Computed values

crystal	space group	system	method	result	expt.
calcite-type cadmium(II) carbonate (CdCO3)	-	-	DFT (PBEsol)	⟨ε∞⟩ 3.387; average linear CTE at 300 K 8.248 ×10⁻⁶ K⁻¹; thermodynamic Grüneisen parameter γth at 300 K 1.010; molar heat capacity at constant pressure and 300 K 81.85 J/(mol K); S(298.15 K) 98.00 J/(mol K); directionally averaged long-wavelength refractive index 1.840	linear thermal expansion coefficient 18.98 10⁻⁶/K (calcite type, along c, 298 K), heat capacity 82.4 J/(mol K) (298 K), standard entropy 103.9 J/(mol K) (otavite, 298.15 K, low-temperature heat capacity), refractive index 1.607 (calcite type, at 589 nm, along c)
ordered Mg0.75Zn0.25Se	#215	-	DFT (PBEsol)	⟨ε∞⟩ 5.298; average linear CTE at 300 K 5.190 ×10⁻⁶ K⁻¹; thermodynamic Grüneisen parameter γth at 300 K 0.528; molar heat capacity at constant pressure and 300 K 46.40 J/(mol K); S(298.15 K) 68.06 J/(mol K); directionally averaged long-wavelength refractive index 2.302	-
ordered Na1.5Li0.5Te	#224	-	DFT (PBEsol)	⟨ε∞⟩ 4.517; average linear CTE at 300 K 30.81 ×10⁻⁶ K⁻¹; thermodynamic Grüneisen parameter γth at 300 K 1.489; molar heat capacity at constant pressure and 300 K 74.94 J/(mol K); S(298.15 K) 120.03 J/(mol K); directionally averaged long-wavelength refractive index 2.125	-
Al6P5N	#157	-	DFT (PBEsol)	⟨ε∞⟩ 8.447; average linear CTE at 300 K 2.889 ×10⁻⁶ K⁻¹; thermodynamic Grüneisen parameter γth at 300 K 0.472; molar heat capacity at constant pressure and 300 K 240.1 J/(mol K); S(298.15 K) 237.8 J/(mol K); directionally averaged long-wavelength refractive index 2.906	-
K4ICl3	Pm-3m	-	DFT (PBEsol)	⟨ε∞⟩ 2.510; average linear CTE at 300 K 46.99 ×10⁻⁶ K⁻¹; thermodynamic Grüneisen parameter γth at 300 K 1.888; molar heat capacity at constant pressure and 300 K 211.28 J/(mol K); S(298.15 K) 376.16 J/(mol K); directionally averaged long-wavelength refractive index 1.584	-
Al3P2N	#36	-	DFT (PBEsol)	⟨ε∞⟩ 8.146; average linear CTE at 300 K 2.956 ×10⁻⁶ K⁻¹; thermodynamic Grüneisen parameter γth at 300 K 0.519; molar heat capacity at constant pressure and 300 K 115.44 J/(mol K); S(298.15 K) 107.88 J/(mol K); directionally averaged long-wavelength refractive index 2.854	-
ordered LiIn0.5Ga0.5Te2	#82	-	DFT (PBEsol)	⟨ε∞⟩ 7.460; average linear CTE at 300 K 8.998 ×10⁻⁶ K⁻¹; thermodynamic Grüneisen parameter γth at 300 K 0.593; molar heat capacity at constant pressure and 300 K 93.84 J/(mol K); S(298.15 K) 159.84 J/(mol K); directionally averaged long-wavelength refractive index 2.731	-
ordered BaSe0.25S0.75	#221	-	DFT (PBEsol)	⟨ε∞⟩ 5.135; average linear CTE at 300 K 13.60 ×10⁻⁶ K⁻¹; thermodynamic Grüneisen parameter γth at 300 K 1.493; molar heat capacity at constant pressure and 300 K 49.20 J/(mol K); S(298.15 K) 82.10 J/(mol K); directionally averaged long-wavelength refractive index 2.266	-
InAlZnSe4	#82	-	DFT (PBEsol)	⟨ε∞⟩ 7.497; average linear CTE at 300 K 7.950 ×10⁻⁶ K⁻¹; thermodynamic Grüneisen parameter γth at 300 K 0.595; molar heat capacity at constant pressure and 300 K 164.29 J/(mol K); S(298.15 K) 255.22 J/(mol K); directionally averaged long-wavelength refractive index 2.738	-
ordered Li2Te0.75S0.25	#221	-	DFT (PBEsol)	⟨ε∞⟩ 4.878; average linear CTE at 300 K 25.10 ×10⁻⁶ K⁻¹; thermodynamic Grüneisen parameter γth at 300 K 1.263; molar heat capacity at constant pressure and 300 K 68.19 J/(mol K); S(298.15 K) 82.59 J/(mol K); directionally averaged long-wavelength refractive index 2.209	-
ordered Al0.5Ga0.5F3	#148	-	DFT (PBEsol)	⟨ε∞⟩ 2.147; average linear CTE at 300 K 20.16 ×10⁻⁶ K⁻¹; linear thermal expansion coefficient perpendicular to the c axis at 300 K 29.60 ×10⁻⁶ K⁻¹; thermodynamic Grüneisen parameter γth at 300 K 0.696; molar heat capacity at constant pressure and 300 K 79.52 J/(mol K); S(298.15 K) 77.40 J/(mol K)	-
ordered Rb0.75K0.25F	#221	-	DFT (PBEsol)	⟨ε∞⟩ 2.113; average linear CTE at 300 K 36.24 ×10⁻⁶ K⁻¹; thermodynamic Grüneisen parameter γth at 300 K 1.750; molar heat capacity at constant pressure and 300 K 50.70 J/(mol K); S(298.15 K) 78.40 J/(mol K); directionally averaged long-wavelength refractive index 1.454	-
RhAl2Cu3O6	#12	-	DFT (PBEsol)	⟨ε∞⟩ 7.140; average linear CTE at 300 K 5.553 ×10⁻⁶ K⁻¹; thermodynamic Grüneisen parameter γth at 300 K 0.995; molar heat capacity at constant pressure and 300 K 217.8 J/(mol K); S(298.15 K) 211.0 J/(mol K); directionally averaged long-wavelength refractive index 2.672	-
alpha-caesium chloride (CsCl)	#221	at 3 GPa	DFT (PBEsol)	⟨ε∞⟩ 3.231; average linear CTE at 300 K 24.88 ×10⁻⁶ K⁻¹; thermodynamic Grüneisen parameter γth at 300 K 1.856; molar heat capacity at constant pressure and 300 K 50.74 J/(mol K); S(298.15 K) 90.14 J/(mol K); directionally averaged long-wavelength refractive index 1.797	CsCl (CsCl type, Pm-3m) at ambient pressure: electronic permittivity 2.6 (infrared reflectivity oscillator fit); CsCl (Pm-3m) at ambient pressure: linear thermal expansion coefficient 53 10⁻⁶/K, Grüneisen parameter 1.99 (298 K, thermodynamic Grüneisen parameter), heat capacity 52.48 J/(mol K) (300 K), standard entropy 101 J/(mol K) (298.15 K, evaluated compilation); CsCl (cubic, Pm-3m) at ambient pressure: refractive index 1.64 (single crystal, at 589 nm, 298 K)
NaLi5Sb2	P3m1	-	DFT (PBEsol)	⟨ε∞⟩ 8.331; average linear CTE at 300 K 24.26 ×10⁻⁶ K⁻¹; linear thermal expansion coefficient perpendicular to the c axis at 300 K 24.82 ×10⁻⁶ K⁻¹; c-axis coefficient of thermal expansion (CTE) at 300 K 23.13 ×10⁻⁶ K⁻¹; thermodynamic Grüneisen parameter γth at 300 K 1.110; molar heat capacity at constant pressure and 300 K 184.08 J/(mol K)	-
LiI	Fm-3m	-	DFT-LDA	⟨ε∞⟩ 4.492; average linear CTE at 300 K 41.62 ×10⁻⁶ K⁻¹; thermodynamic Grüneisen parameter γth at 300 K 2.004; molar heat capacity at constant pressure and 300 K 51.18 J/(mol K); S(298.15 K) 80.54 J/(mol K); directionally averaged long-wavelength refractive index 2.119	electronic permittivity 3.8, linear thermal expansion coefficient 59 10⁻⁶/K (NaCl structure, 298 K, dilatometer), Grüneisen parameter 2.26 (rock salt, single crystal, 295 K, thermodynamic), heat capacity 50.28 J/(mol K) (298.15 K), standard entropy 85.7 J/(mol K) (298 K), refractive index 1.96 (NaCl type, single crystal, at 470 nm)